Computed values

With r²SCAN+U+rVV10, we obtain for CrHBr4 (C2/c) an effective mass of electrons in the [101] direction of 1.3 m_0, a me* (3° from [10−1]) of 13 m_0 and a me*[010] of 18 m_0. With r²SCAN with HSE06 band edges, we obtain for Zn vacancy in Cu2ZnSiS4 (Pmn21) (in the growth that favours it most) (remark: further charges may be stable) a formation energy ΔEf with the Fermi level at the center of the bandgap of -0.04 eV. Calculations on CsK2Mo3F12 (R-3m) with r²SCAN+U yield an average partial charge on cesium by Bader partitioning of 0.93 e, an average partial charge on potassium by Bader partitioning of 0.93 e, an average partial charge on molybdenum by Bader partitioning of 2.18 e and an average partial charge on fluorine by Bader partitioning of -0.78 e. Calculations on BaTc2B2 (I4/mmm) with PBEsol yield a magnetic moment of 0.0 Bohr magnetons per atom. With r2SCAN, we obtain for Fe2Ni6Rh (C2/m) an elastic constant C44 of 148 GPa, an elastic constant C55 of 88.5 GPa, an elastic constant C66 of 141 GPa, an elastic constant C15 of 27.0 GPa, an elastic constant C25 of 9.4 GPa and an elastic constant C35 of -37.7 GPa. Calculations on AgIn (P4/nmm) with AM05 yield an average DOS within approximately ±0.2 eV of the Fermi level of 0.401 states/eV per atom. Calculations on the (10-10) surface of T2-MgAl2C2 (P-3m1) (ending in half a plane of Mg over AlC, from the bulk band edges) with r2SCAN yield a CBM depth below vacuum of 1.3 eV. Calculations on SrAuScTe3 (Cmcm) with r²SCAN+rVV10 yield an E_above_hull of 54 meV/atom, a cohesive energy per atom of 4.16 eV/atom, a calculated density of 6.91 g/cc and a spin-orbit-corrected formation energy per atom of -1.235 eV/atom. Calculations on BaRhSbO6 (P-31c) (on the lattice of BaRhBiO6) with PBEsol yield a magnetic moment of 0.2 Bohr magnetons per atom. Calculations on YMnBr (P-3m1) with r²SCAN+rVV10 yield a NN Mn–Mn separation of 2.28 angstrom and a distance between the nearest yttrium and bromine atoms of 2.93 angstrom. With r2SCAN, we obtain for Co7Ge2 (Im-3m) a maximum local magnetic moment of 2.03 μ_B, a μ_0M_s of 1.30 T, an absolute spin polarisation at the Fermi level of 43 % and an energy change from FM to the most stable non-FM ordering of 96 meV per magnetic atom. Calculations on Li2La3In4 (C2/m) with r2SCAN yield an electric field gradient Vzz at Li of 0.23 ×10²¹ V/m², a Li-site field-gradient asymmetry parameter of 0.00, a modulus of the lithium nuclear quadrupole coupling e²Qq/h of 0.218 MHz and a highest zero-field quadrupole resonance frequency of the Li nuclei of 0.109 MHz. Calculations on MnP-type nickel germanide (at 600 K) with r2SCAN yield a cutoff frequency for 50% of the phonon heat transport of 77 1/cm and a cutoff frequency for 90% of the phonon heat transport of 175 1/cm. With r2SCAN, we obtain for Y4Cu3Zn (Pmmm) an E_f of -0.3 eV/atom. With r²SCAN + spin-orbit coupling, we obtain for ZnPdF6 (R-3) a valence-band spin splitting Δv of 0.00 meV, a k-linear spin-splitting coefficient of the valence band of 0.00 eV Å, a spin splitting ΔCB of 0.00 meV and a CB spin-splitting coefficient α of 0.00 eV Å. Calculations on an oxygen vacancy (VO) in CaY2O4 (Cmcm) (site 4c at 0 0.47 0.25) with r²SCAN with HSE06 band edges (remark: further charges may be stable) yield a PL band width W(300 K) for hole capture by the +1 state of 0.61 eV. Calculations on HfAu2In (Fm-3m) with HISS yield an average volume per atom of 19 A^3/atom. When it is measured, the volume is 17.28 Å³/atom (diffraction). Calculations on Na2Co(SeO4)2·2H2O (P-1) with r²SCAN+U and HSE06 yield a max. polar LO freq. of 3471 1/cm. Calculations on a neutral molybdenum antisite on the tungsten site (MoW) (site 3 of 4) in ordered W0.875Mo0.125N (P2) (32-atom cell, from the pure elements) with r2SCAN yield a formation enthalpy of -0.6 eV. Calculations on SrNiSn3 (I4mm) with r2SCAN yield an average volume per atom of 25 A^3/atom. In the lab, it shows a volume of 24.44 Å³/atom (diffraction). Calculations on PdPtAuZn (I4/mmm) with r2SCAN yield a lattice constant a of 4.142 angstrom, a lattice constant c of 14.13 angstrom, a calculated density of 15.45 g/cc and a nearest-neighbor distance averaged over all atoms of 2.663 angstrom. With r²SCAN+U+rVV10, we obtain for Ni(NO3)2·2H2O (P21/c) (remark: the magnetic order is undecided) a magnetic moment of 0.1 Bohr magnetons per atom. Calculations on ordered Mg0.25Cd0.75Se0.75Te0.25 (P3m1) with r2SCAN yield a calculated density of 5.066 g/cc, a nearest-neighbor distance averaged over all atoms of 2.651 angstrom, a lattice constant a of 4.386 angstrom, a lattice constant c of 14.28 angstrom and an average distance from the Cd site to its 4 nearest neighbors of 2.709 angstrom. Calculations on ZnSnAsP (Cc) with r²SCAN + spin-orbit coupling (remark: The undoped crystal's own electrons and holes change the coefficient by 10 μV/K or more up to 10¹⁸ per cm³ at 900 K, and the second set's often at heavier doping and lower temperature too. Those values hang on the gap, and on giving electrons and holes the same relaxation time. r2SCAN usually makes a gap too narrow. HSE06 gives these bands a gap of 1.14 eV) yield a Seebeck coefficient at zero doping and T = 600 K of -408 μV/K and a Seebeck coefficient at zero doping and T = 900 K of -262 μV/K. Calculations on electrons in the conduction band of Fe2P-type Pt2Ge with HSE06 + spin-orbit coupling yield a thermopower S with 1e+18 carriers/cm³ at 300 K of 2 μV/K, a thermopower S with 1e+19 carriers/cm³ at 300 K of 2 μV/K, a thermopower S with 1e+20 carriers/cm³ at 300 K of 2 μV/K and a thermopower S with 1e+21 carriers/cm³ at 300 K of 3 μV/K. With r²SCAN + spin-orbit coupling, we obtain for InSnSbSe (R3m) (remark: The undoped crystal's own electrons and holes change the coefficient by 10 μV/K or more up to 10²⁰ per cm³ at 300 K, up to 10²⁰ at 600 K and up to 10²¹ at 900 K, and the second set's often at heavier doping and lower temperature too. Those values hang on the overlap, and on giving electrons and holes the same relaxation time. r2SCAN can close a real gap. HSE06 gives these bands no gap) a thermoelectric power of the undoped crystal parallel to the a axis at 300 K of 25 μV/K, a thermoelectric power of the undoped crystal parallel to the a axis at 600 K of 29 μV/K, a thermoelectric power of the undoped crystal parallel to the a axis at 900 K of 25 μV/K, a Seebeck coefficient Sc of the undoped material at 300 K of -9 μV/K, a Seebeck coefficient Sc of the undoped material at 600 K of -16 μV/K and a Seebeck coefficient Sc of the undoped material at 900 K of -17 μV/K. Calculations on electrons in ScAlO3 (P21/m) with r²SCAN + spin-orbit coupling yield a thermopower S with 1e+18 carriers/cm³ at 300 K of -664 μV/K, a thermopower S with 1e+19 carriers/cm³ at 300 K of -466 μV/K, a thermopower S with 1e+20 carriers/cm³ at 300 K of -271 μV/K and a thermopower S with 1e+21 carriers/cm³ at 300 K of -102 μV/K. With r²SCAN+rVV10, we obtain for La3AgO (Pnma) an average volume per atom of 25 A^3/atom. Calculations on La3Mg2Pd2Si4 (Immm) with r2SCAN yield a NN Si–Si separation of 2.41 angstrom, a distance between the nearest palladium and silicon atoms of 2.46 angstrom, a distance between the nearest magnesium and silicon atoms of 2.74 angstrom, a distance between the nearest lanthanum and palladium atoms of 3.21 angstrom and a distance between the nearest lanthanum and silicon atoms of 3.25 angstrom. Calculations on Ta2AlC MAX phase with PBE+D3 (remark: without LO-TO splitting) yield a maximum zone-center phonon frequency (no LO-TO splitting) of 677 1/cm. With r2SCAN, we obtain for CaLa2Ni (Cmcm) a hyperbolic bandwidth of 0.00 eV and a mean ε2 over 800–2500 nm (interband only, no Drude term) of 33. Calculations on CaAlSiH (P3m1) with r2SCAN yield an ε(0) of 21.